Simulation summary

Within r²SCAN+rVV10 and r²SCAN, CdS (space group R3m) is found to have an elastic modulus c11 of 85.6 GPa, an elastic modulus c12 of 55.3 GPa, an elastic modulus c13 of 47.9 GPa, an elastic modulus c33 of 94.6 GPa, an elastic modulus c44 of 13.7 GPa and an elastic modulus c14 of 1.5 GPa.
Cu₂AgSn (space group Fm3̄m) was studied in r2SCAN meta-GGA, where its imaginary dielectric function ε_2 (interband only) at 3 eV equals 14 and its imaginary dielectric function ε_2 (interband only) at 5 eV equals 6.7.
Within r2SCAN meta-GGA, the (1 0 0) surface plane of podlesnoite (BaCa₂(CO₃)₂F₂) (CaO-terminated, with 2 O beneath and, on the other side, BaF₂-terminated, with CaO beneath) is found to have an average surface energy of 0.66 J/m2, an E_SS − E_V (filled surface states) of 0.12 eV and a mean tensile surface stress averaged over in-plane directions of 0.5 N/m.
Within r²SCAN with HSE06 band edges, substitutional nickel on the gallium site in BaGa₄O₇ (space group Pmn2₁) (4b position, fractional coordinates 0.25, 0.19, 0.48, optimal growth conditions for forming the defect) is found to have a defect formation energy at the valence band maximum (q = +2) of 0.44 eV, a defect formation energy at the valence band maximum (q = +1) of 0.28 eV, a defect formation energy at the valence band maximum (q = 0) of 1.23 eV, a defect formation energy at the valence band maximum (q = -1) of 3.96 eV and a defect formation energy at the valence band maximum (q = -2) of 8.82 eV.
Ni vacancy in La2MgNiO6 (space group R-3) (in the growth that favours it most) was studied in r²SCAN with HSE06 band edges (remark: further charges may be stable), where its defect formation energy E^f for a mid-gap Fermi level equals 6.68 eV.
Within r2SCAN meta-GGA, Ca2CdTeO6 (space group P21/c) is found to have a frequency of the most intense IR-active phonon of 411 cm^-1, an integrated IR intensity (strongest peak) of 1021 km/mol, a total intensity of the IR-active modes of 6630 km/mol and a highest LO frequency of the IR-active modes of 728 cm^-1.
Within BLYP, Cr (space group Im-3m) is found to have a volume of 12.2 Å^3/atom. As measured, it has a volume of 11.99 Å³/atom (diffraction).
Within r2SCAN meta-GGA, Co₂FeSi (space group Fm3̄m) ((001) biaxial strain, ε = +2.25%) is found to have a volume of 11.2 Å^3/atom.
Within HSE06 hybrid DFT, calcium titanium sulfide (space group I4/mcm) is found to have a computed band gap of 0.63 eV.
SrGeN₂ (space group P2₁/c) was studied in r2SCAN meta-GGA, where its absolute value of the nuclear quadrupole coupling constant of germanium equals 25.8 MHz and its highest NQR transition frequency for Ge equals 4.20 MHz.
Within r2SCAN meta-GGA, barite-type barium chromate(VI) is found to have a Ba 5p electron count per atom (filled states) of 5.9, a centre of gravity of the occupied Ba 5p states with respect to the top of the valence band of -9.82 eV, a Cr 3d electron count per atom (filled states) of 3.9, a centre of gravity of the occupied Cr 3d states with respect to the top of the valence band of -3.38 eV, an O 2p electron count per atom (filled states) of 4.8 and a centre of gravity of the occupied O 2p states with respect to the top of the valence band of -1.82 eV.
Within r2SCAN meta-GGA, Li₂CuAlSi₂ (space group P4̄m2) (spin-orbit: if heavy) is found to have a r2SCAN logarithmically averaged phonon energy ħω_log, with the spin-orbit coupling correction if any of 21.6 meV, a clean-limit λ_L (r2SCAN, SOC-corrected where applicable) of 41 nm, a ξ_clean (r²SCAN, incl. spin-orbit coupling correction, if any) of 7483 nm and a r2SCAN λ⟨ω²⟩ with spin-orbit correction where applied of 291 meV².
Ir₂SnSi (space group Pmmn) was studied in r²SCAN, from the optical spectrum, where its Drude plasma frequency equals 5.49 eV.
Within r2SCAN meta-GGA, Ti₃Pt₄Cu (space group Pmma) is found to have a formation enthalpy of -0.87 eV/atom.
K₂BiPaO₆ (space group Fm3̄m) was studied in DFT (PBEsol), where its formation enthalpy equals -2.21 eV/atom.
Within r2SCAN meta-GGA, La₈RhPt₂ (space group C2/m) is found to have a free-carrier plasma frequency of 2.12 eV, a root-mean-square Fermi velocity of 2.48 ×10⁵ m/s, a ρλ of 29.1 ×10⁻¹⁶ Ω m², a minimum plasma energy ħω_p of 2.01 eV, a max. plasma freq. of 2.27 eV and a resistivity–mean free path product along the best axis of 25.6 ×10⁻¹⁶ Ω m².
Within r2SCAN meta-GGA, Sr3Ga2Ge4 (space group C2/m) is found to have a d_NN(Ga–Ge) of 2.52 Å, a shortest Ge–Ge distance of 2.62 Å and a d_NN(Sr–Ge) of 3.09 Å.
Within r²SCAN+rVV10, C3H5N5O3Zn (space group Cc) is found to have a volume of 9.4 Å^3/atom. In the lab, C3H5N5O3Zn (Cc) shows a volume of 9.62 Å³/atom (296 K, diffraction).
Within r2SCAN meta-GGA, LaIrO₃ (space group Pnma) (for T = 300 K) is found to have an a-axis lattice thermal conductivity of 7.5 W/m·K, a LTC along the b-axis of 6.0 W/m·K and a κ_lat (c axis) of 6.5 W/m·K.
SrMg₃SnN₄ (space group Cm) was studied in WC (remark: doubtful), where its directionally averaged hole effective mass (harmonic mean) equals 1.120 m₀.
Within r²SCAN+rVV10 with HSE06 band edges, SrZn₂As₂(101̄1)/CuGaSe₂(101) is found to have a valence band offset of SrZn₂As₂ with respect to CuGaSe₂ of 0.958 eV and a conduction band offset of SrZn₂As₂ with respect to CuGaSe₂ of 0.682 eV.
Within r2SCAN meta-GGA, Zr₂Al (space group I4/mcm) is found to have a G of 47.5 GPa, an elastic modulus (E) of 124 GPa, a Poisson's ratio ν of 0.30, a density of 5.51 g cm⁻³, a bulk modulus B of 104 GPa and a universal anisotropy of 1.1. When Zr2Al (phase not stated) is measured, the density is 5.654 g/cm³ (X-ray density).
Within PBEsol+DMFT at 600 K with a fixed double counting, TbMo₆S₈ (space group R3̄) (remark: 4f levels left out) is found to have a percentage of magnetic-ion-derived states at the poorer edge of the DMFT gap E_g, reported as 0 if E_g is zero or set by a wide band of 0.00 %.
Within r²SCAN + SOC, Sr5Ca3Si4 (space group Pm) (remark: The undoped crystal's own electrons and holes change the coefficient by 10 μV/K or more up to 10¹⁸ per cm³ at 600 K and up to 10¹⁹ at 900 K, and the second set's often at heavier doping and lower temperature too. Those values, of which some even have their sign reversed, hang on the gap, and on giving electrons and holes the same relaxation time. r2SCAN usually makes a gap too narrow. HSE06 gives these bands a gap of 0.84 eV) is found to have a 600 K thermoelectric power (TEP) without doping of -343 μV K⁻¹ and a 900 K thermoelectric power (TEP) without doping of -274 μV K⁻¹.